Simulation summary

Task: estimate the r²SCAN+rVV10 result for PbSrPBr (R3m) (+1.5% uniaxial strain along [1-100], other dimensions held).
Answer: mean electron mass 0.28 electron masses

Task: estimate the r²SCAN+rVV10 shifted to the HSE06 gap result for monoclinic Rb3HoAc2Te6 (C2/m) (remark: 4f levels left out).
Answer: calculated onset above band gap 0.50 eV, onset of direct absorption at 10 per μm 3.03 eV, direct absorption at 589 nm 0.00 per μm and efficiency of an ideal solar cell 0.5 μm thick by direct absorption 5.1 %

Q: What does r2SCAN meta-GGA give for scheelite-type LiBiMo2O8 (I-4)?
A: The mean Bader charge (Li) is 0.94 e, the mean Bader charge (Bi) is 2.16 e, the mean Bader charge (Mo) is 2.75 e and the mean Bader charge (O) is -1.08 e.

Task: estimate the r²SCAN with HSE06's shift result for a-Ge39As24Se37 (at.%) (remark: a learned potential made the glass).
Answer: refractive index at 1550 nm 3.919

Q: What does r2SCAN meta-GGA give for a random alloy of (La0.25Gd0.75)2O3 (Ia-3)?
A: The mean sizes of spin moments in atomic spheres (Gd) is 6.85 μB.

Q: What does r²SCAN+rVV10 give for CaNb2O4(100) [Pbcm]/CaSe(100) [Fm-3m]?
A: The work of separation is 0.560 J/m², the shortest distance across is 2.92 Å and the interface dipole is 1.08 eV.

Task: estimate the r2SCAN meta-GGA result for cubic PtS2 (Fd-3m).
Answer: highest phonon frequency 366 cm-1, mean phonon frequency 249 cm-1, Debye temperature of the mean phonon frequency 479 K, widest phonon gap 64 cm-1, zero point energy 46.4 meV/atom and isochoric specific heat at 298 K 0.252 J/(g K)

Q: What does r2SCAN meta-GGA give for orthorhombic V3Ni4Si4 (Immm)?
A: The elastic constant (C44) is 82.7 GPa, the elastic constant (C55) is 97.2 GPa and the elastic constant (C66) is 120 GPa.

Q: What does r2SCAN meta-GGA give for triclinic Fe4Ni3 (P-1)?
A: The shear modulus is 62 GPa.

Q: What does HSE06 hybrid DFT give for spinel CdGa2O4 (Fd-3m) (at 4 GPa)?
A: The volume is 11 Å³ per atom.

Task: estimate the r2SCAN meta-GGA result for tetragonal MnFePt2 (I-4m2).
Answer: density of states within about 0.2 eV of the Fermi level 0.466 states/eV per atom, mean Fermi velocity 4.676 10⁵ m/s, spin polarisation near the Fermi level 39.50 % and largest spin moment on one atom 4.029 μB

Q: What does r²SCAN+rVV10 give for AsSe6IF6 (P2/c)?
A: The hole mass (at 2° from c) is 2.0 m_e, the hole mass (along b) is 4.3 m_e and the hole mass (at 2° from the normal to the bc plane) is 11 m_e.

Q: What does r2SCAN meta-GGA give for monoclinic Ba5Si8O21 (C2/c)?
A: The volume is 16 Å³ per atom.
Experiment gives Ba5Si8O21 (C2/c) a volume of 15.52 Å³/atom (diffraction).

Q: What does r²SCAN+rVV10 give for rhombohedral K4HgAs2 (R-3m)?
A: The shear modulus is 8.2 GPa, the Young's modulus is 21.4 GPa, the Poisson ratio is 0.30, the density is 3.23 g/cm³, the hydrostatic bulk modulus is 17.4 GPa and the universal anisotropy index is 1.3.

Q: What does HSE06 + SOC give for holes in Rb2CdCl4 (I4/mmm)?
A: The highest power factor over relaxation time (300 K) is 25 ×10¹⁰ W/(m K² s), the highest power factor over relaxation time (600 K) is 40 ×10¹⁰ W/(m K² s) and the highest power factor over relaxation time (900 K) is 44 ×10¹⁰ W/(m K² s).

Task: estimate the r²SCAN+U result for tetragonal Rb2Pu2O5 (P4/mmm).
Answer: mean Bader basin volume (Rb) 24.4 Å³, mean Bader basin volume (Pu) 19.5 Å³ and mean Bader basin volume (O) 16.4 Å³